Computed values

Measurements on Rb2WO4 (C2/m) find a volume of 20.38 Å³/atom (diffraction). When Rb2WO4 (space group Pnma) is calculated with r²SCANh, the V/N is 20.7 Å³ per atom. We ran r²SCAN+U on monoclinic O6Sr2WY (space group P2_1/c, no. 14) and found that its modulus of rigidity is 66.0 GPa, its Young's modulus E is 172 GPa, its transverse contraction ratio is 0.30, its mass per unit volume is 6.47 g/cm³, its B is 143 GPa and its universal anisotropy is 0.27. In experiments on Ir3La (R-3m), a = 5.32, c = 26.34 Å (rhombohedral PuNi3 type, hexagonal setting, diffraction). We ran vdW-DF3-opt2 on rhombohedral Ir3La (space group R-3m, no. 166) and found that its a is 5.376 Å and its c lattice constant is 26.545 Å. We ran r²SCAN + spin-orbit coupling on tetragonal AsBaCdF (space group P4/nmm, no. 129) and found that its σ_aa/τ at zero doping and T = 600 K is 5.6e-05 ×10¹⁸ per Ω m s, its σ_aa/τ at zero doping and T = 900 K is 0.0054 ×10¹⁸ per Ω m s, its undoped conductivity σ along lattice vector c divided by scattering time τ at 600 K is 3.9e-06 ×10¹⁸ per Ω m s and its undoped conductivity σ along lattice vector c divided by scattering time τ at 900 K is 0.00031 ×10¹⁸ per Ω m s. We ran DFT (r2SCAN) on trigonal BaCuF6Li (space group P312, no. 149) and found that its EFG V_zz (Li) is 0.014 ×10²¹ V/m², its quadrupole asymmetry parameter for lithium is 0.00, its absolute value of eQV_zz/h at the lithium nucleus is 0.013 MHz, its highest Li NQR frequency is 0.007 MHz, its EFG V_zz (Ba) is -10.6 ×10²¹ V/m² and its quadrupole asymmetry parameter for barium is 0.00. We ran DFT (r2SCAN) on Ba5Au3 (space group C2/m) and found that its theoretical band gap in the presence of spin-orbit coupling is 0.00 eV. We ran r²SCAN+rVV10 with HSE06 band edges on monolayer TiS3 on Ti(0001) (remark: the sheet didn't stay whole; this method failed a lab check: a barrier's change between two contacts, against spectra) and found that its n-SBH is -0.01 eV and its p-SBH is 1.126 eV. When Pnma PdSi(101) on Fm-3m CaO(100) is calculated with r²SCAN+rVV10 (remark: this method failed a lab check: work of separation), the work per unit area to separate the interface into two free surfaces is 0.973 J m-2. When Na5AlS4 (space group P21/m) is calculated with r²SCAN shifted to the HSE06 gap, the energy at which direct absorption first reaches 1 per micrometre is 3.92 eV, the theoretical blueshift of the absorption onset from the bandgap is 0.09 eV, the energy at which direct absorption first reaches 10 per micrometre is 4.84 eV, the coefficient of direct absorption for 589 nm light is 0.00 per μm and the ideal solar conversion efficiency of a 0.5 micron thick PV cell without phonon-assisted absorption is 0.1 %. When Co3Ni2Ir4 (space group C2/m) is calculated with DFT (r2SCAN), the plasma frequency is 4.57 eV, the v_F,rms is 3.28 ×10⁵ m/s, the ρ_0 × λ is 8.55 ×10⁻¹⁶ Ω m², the minimum plasma frequency is 3.36 eV, the largest principal plasma frequency is 5.69 eV and the resistivity scaling figure of merit ρλ for the best axis is 5.58 ×10⁻¹⁶ Ω m². We ran DFT (r2SCAN) on monoclinic Al2CCo2La2 (space group C2/m, no. 12) and found that its elastic stiffness constant C46 is 4.8 GPa. When triclinic Co3O8Sr2 (space group P-1, no. 2) is calculated with r²SCAN+U, the hydrostatic pressure coefficient of the energy gap is -3.5 meV/GPa, the theoretical change in band gap per unit volumetric strain is 0.46 eV, the theoretical hydrostatic deformation potential of the lowest direct gap (dE/d ln V) is 0.11 eV, the d(log moment)/d(log volume) is 0.87 and the B is 131 GPa. We ran r²SCAN+rVV10 on a-Si0.6Ca0.4O1.6 (remark: a learned potential made the glass) and found that its dens. is 2.75 g/cm³. We ran PBE0 on the Si_In-Al_In associate in cubic In2O3 and found that its ε(+2/+1) − E_v is 1.14 eV. We ran DFT (r2SCAN) on orthorhombic AgHfZn2 (space group Cmcm, no. 63) and found that its real part ε_1 of the complex permittivity for 633 nm light is -0.28 and its imaginary part of the dielectric function at 633 nm is 18. When the Va_O defect in monoclinic Ca2O8Ti3 (space group C2/m, no. 12) (lattice site 4i, frac. coords [0.4, 0, 0.55]) is calculated with r²SCAN with HSE06 band edges (remark: further charges may be stable), the unpaired electron number in the q = +2 state is 0.00 and the unpaired electron number in the q = +1 state is 1. We ran DFT (r2SCAN) on La3Y2Rh2 (space group C2/m) and found that its real part ε_1 of the complex permittivity for 633 nm light is -2.8 and its imaginary part of the dielectric function at 633 nm is 16. We ran r²SCAN+U on rhombohedral Ba7Fe5Ge2O20 (space group R-3m, no. 166) and found that its ⟨V_Bader⟩(Ba) is 22.1 Å³, its ⟨V_Bader⟩(Fe) is 7.2 Å³, its ⟨V_Bader⟩(Ge) is 7.8 Å³ and its ⟨V_Bader⟩(O) is 13.4 Å³. We ran DFT (LDA) on rhombohedral AlGa4NP4 (space group R3m, no. 160) (biaxially strained by -4.5% in the (0001) plane) and found that its strain energy is 51.76 meV atom⁻¹ and its average in-plane stress (tensile positive) is -10.91 GPa. We ran hybrid DFT (HSE06) on IrCd2 (space group Fm-3m) and found that its V/N is 21.4 Å³ per atom. We ran DFT (r2SCAN) on monoclinic La3O7P (space group C2/m, no. 12) and found that its average electron effective mass is 1.00 m_e. When orthorhombic In6MgSn5 (space group Cmmm, no. 65) is calculated with DFT (r2SCAN), the mass per unit volume is 6.90 g/cm³. We ran DFT (r2SCAN) on rhombohedral Eu6NpO12 (space group R-3, no. 148) and found that its E_hull is 0.0 meV atom⁻¹, its energy of cohesion is 5.95 eV per atom, its mass per unit volume is 7.92 g/cm³ and its heat of formation with spin-orbit effects included is -3.273 eV per atom. When tetragonal O6Pb2TiV (space group I4mm, no. 107) is calculated with r²SCAN+U, the ΔE_f is -2.31 eV per atom. We ran r²SCAN+rVV10 on tetragonal K2TaTe4Tl (space group I-4, no. 82) and found that its E_hull is 109 meV atom⁻¹, its energy of cohesion is 3.46 eV per atom, its mass per unit volume is 4.87 g/cm³ and its heat of formation with spin-orbit effects included is -0.628 eV per atom. When cubic AuCoV6 (space group Pm-3, no. 200) is calculated with DFT (r2SCAN), the V/N is 13.4 Å³ per atom. We ran hybrid DFT (HSE06) on orthorhombic Au2KPSe4 (space group I222, no. 23) (under an applied pressure of 6 GPa) and found that its V/N is 23.6 Å³ per atom. We ran HSE06 + spin-orbit coupling on holes in Pd2Si (space group P-62m) and found that its thermopower at 300 K for a doping level of 1e+18 cm⁻³ is 5 μV/K, its thermopower at 300 K for a doping level of 1e+19 cm⁻³ is 5 μV/K, its thermopower at 300 K for a doping level of 1e+20 cm⁻³ is 5 μV/K and its thermopower at 300 K for a doping level of 1e+21 cm⁻³ is 5 μV/K. When monoclinic Cu5Ni2Rh (space group C2/m, no. 12) is calculated with DFT (r2SCAN), the worst-axis ρ_0λ is 18.4 ×10⁻¹⁶ Ω m². We ran r²SCAN+rVV10 on orthorhombic SSn (space group Cmcm, no. 63) and found that its EFG V_zz (Sn) is -18.6 ×10²¹ V/m², its quadrupole asymmetry parameter for tin is 0.77, its EFG V_zz (S) is -1.72 ×10²¹ V/m², its quadrupole asymmetry parameter for sulfur is 0.73, its absolute value of eQV_zz/h at the sulfur nucleus is 2.88 MHz and its highest S NQR frequency is 1.56 MHz. We ran hybrid DFT (HSE06) on orthorhombic Cr2GeTe6Zr (space group Fdd2, no. 43) and found that its theoretical smallest direct gap is 0.70 eV. Experimentally, TaB2 (P6/mmm) has a volume of 8.93 Å³/atom (diffraction) and a formation enthalpy of -209.2 kJ/mol (hexagonal, 298 K). We ran DFT (LDA) on AlB2-type TaB2 (space group P6/mmm) (compare: mixture) and found that its DFT-LDA atomic volume is 8.85 Å³ per atom and its LDA formation energy is -0.719 eV per atom.